Simulation summary

| Crystal | Symmetry | Case | Method | Remark | Result | experiment |
|---|---|---|---|---|---|---|
| NiSi2 | Fm-3m | -2.25% uniaxial strain along [001], other dimensions held | DFT (PBEsol) | - | ρab (phonon-limited, 300 K) 10.85 μΩ-cm; e-ph resistivity at 300 K (I ∥ c) 11.68 μΩ-cm; λ 0.263; electronic mean free path ℓ at 300 K 13.87 nm | unstrained NiSi2 (Fm-3m): resistivity 50 μΩ cm |
| Ag3InO2 | R-3m, no. 166 | Ni replacing In, site fraction 1/4 | DFT (PBE) | - | substitution energy 0.6 eV | - |
| As2Mg4S | Fd-3m, no. 227 | - | hybrid DFT (HSE06) | - | computed electronic band gap 0.9 eV | - |
| MgNi4Pu | F-43m, no. 216 | - | DFT (r2SCAN) | - | site magnetic moment (max.) 4.62 μ_B; magnetization 0.56 T; magnitude of the spin polarization at the Fermi level 61 %; energy change from FM to the most stable non-FM ordering 4 meV per magnetic atom | - |
| SrMg5Sb2As2 | P-3m1 | - | r²SCAN+rVV10 | - | net magnetic moment μ 0.0 μB per atom | - |
| CsK2Sb | Fm-3m, no. 225 | at p = 1.5 GPa | DFT (PBEsol) | - | volume per atom 36 A^3/atom | - |
| rock-salt CaO | - | at p = 12 GPa | GW (G0W0@PBE) | - | computed electronic band gap 5.9 eV | CaO (Fm-3m) at ambient pressure: band gap 6.9 eV (direct, optical) |
| SrGaSiH | P3m1 | - | DFT (PBE) | - | volume per atom 19 A^3/atom | volume 19.00 Å³/atom (diffraction) |
| LiIO3 | P63 | - | PET-OMAD-S (machine-learned potential) | - | elastic tensor component C44 33.42 GPa; Hill-averaged Poisson ratio 0.190; aggregate compressional wave velocity VP 4.065 km/s; transverse wave speed cT in a polycrystalline solid 2.515 km/s; elastic Debye temperature θD 354.6 K | C44 18 GPa (α, single crystal, constant electric field), Poisson's ratio 0.23, longitudinal speed of sound 3.735 km/s (hexagonal, 293 K, Hill average from single-crystal elastic constants, ultrasonic pulse), transverse speed of sound 2.24 km/s (hexagonal, 298 K, Hill average of single-crystal elastic constants), Debye temperature 311.2 K (hexagonal, 298 K, from elastic constants, Hill average of measured adiabatic single-crystal elastic constants) |
| Eu2VO3Br | P4/nmm | - | DFT (PBE) | - | site magnetic moment (max.) 6.63 μ_B; magnetization 0.00 T; magnitude of the spin polarization at the Fermi level 0.0 % | - |
| Cr6IrSi | Pm-3 | - | DFT (r2SCAN) | - | volume per atom 13 A^3/atom | - |
| C3Nb2Ta2 | R3m, no. 160 | (11-20) surface, 4.7 Å thick film | DFT (r2SCAN) | doubtful: it includes the strain energy of another functional's geometry | E_surf 3.4 J m⁻² | - |
| F3Sc | P6/mmm, no. 191 | - | PBE0 | - | computed Eg (direct) 9.94 eV; ρ 2.36 g/cm³; energy relative to the most stable decomposition products 10 meV/atom | F3Sc (Pm-3m): density 2.53 g/cm³ (293 K) |
| layered perovskite F4K2Mg | - | - | r²SCAN0 | - | net magnetic moment μ 0.0 μB per atom | - |
| Ga2NP | Pmc21, no. 26 | - | DFT (PBEsol) | - | frequency of the lowest Γ-point optical mode (negative values denote imaginary frequencies) 91.52 cm-1; direction-averaged lattice contribution to the thermal conductivity at 300 K 55.29 W m⁻¹ K⁻¹; average lattice thermal conductivity of the isotopically pure crystal at 300 K 57.06 W m⁻¹ K⁻¹ | - |
| Br6K2LiSc | Fm-3m, no. 225 | - | r²SCAN+rVV10 | - | incompressibility 24 GPa | - |